crystal; symmetry; case; theory; cell volume per atom [Å³/atom]; lab value
In3La3Pd2Pt; P-62m, No. 189; -; r2SCAN; 24.2; -
Al4As3N; Amm2, No. 38; +1% equibiaxial strain in (001); PBEsol; 19.2; -
rock-salt STh; -; -; r2SCAN; 23.4; volume 22.80 Å³/atom (diffraction)
Ca3In7Pt4; C2/m, No. 12; -; r2SCAN; 22.4; -
AgBaScSe3; Cmcm, No. 63; -; PET-OMAD-S (machine-learned potential); 24.5; -
Al2Ba2S9SnSr; P-3m1, No. 164; -; N12; 21.9; -
NbRh2Pd; P4/mmm; -; WC; 14.6; -
As4Ga2SiZn; I-42m, No. 121; +2% equibiaxial strain in (100); HSE06; 22.8; -